First-principles data

W2Mn4BeB2 (I4/mcm) / r2SCAN meta-GGA / highest magnetic moment on any atom 2.75 μB / saturation magnetization 0.00 T / abs(P(E$_{F}$)) 0.0 % / energy gain of the FM state over the most stable alternative spin configuration -127.5 meV per magnetic atom
CsCl-type CdAg / PBE+D3(BJ) / average DOS within approximately ±0.2 eV of the Fermi level 0.253 states/eV per atom / orientationally averaged unscreened plasma frequency 9.167 eV / orientation-averaged ρλ product 8.998 10⁻¹⁶ Ω m²
Sc$_{4}$Cu$_{3}$Au (Im-3m, no. 229) / PET-MAD-S 1.6 (machine-learned potential) / ΔH$_{f}$ -0.43 eV per atom
RbNiF4 (P4/mmm) / r²SCAN linear response, Monte Carlo / antiferromagnetic ordering temperature T_N from linear-response exchange parameters 45 K
SiGe (P-6m2, no. 187), +1.6% (0001) biaxial strain, out-of-plane dimension fixed / r2SCAN meta-GGA (remark: without LO-TO splitting) / ω$_{max}$(Γ) 462 1/cm; vs expt.: Si0.5Ge0.5 (diamond-type random alloy, Fd-3m): highest zone-centre phonon = 490 cm⁻¹ (film, 300 K, Raman scattering)
CoNiBe$_{2}$ (Fm-3m, no. 225) / r2SCAN meta-GGA / mass per unit volume 6.60 g/cm³ / energy above the lowest-energy combination of other phases -11 meV atom⁻¹ / crystal binding energy relative to isolated atoms 4.60 eV per atom / N(E$_{F}$) 0.33 per eV per atom
tetragonal zirconia, (001) biaxial strain, ε = +3% / HSE06@PBE / theoretical E$_{g}$^dir 5.550 eV; vs expt.: ZrO2 (tetragonal, P42/nmc): smallest direct gap = 5.87 eV (film, nanostructure, 5 nm layers in Al2O3 nanolaminate, Al2O3 absorption subtracted, optical transmission and reflection)
RbWCl$_{6}$ (R-3, no. 148) / HSE06 hybrid DFT / theoretical E$_{g}$ (direct) 1.23 eV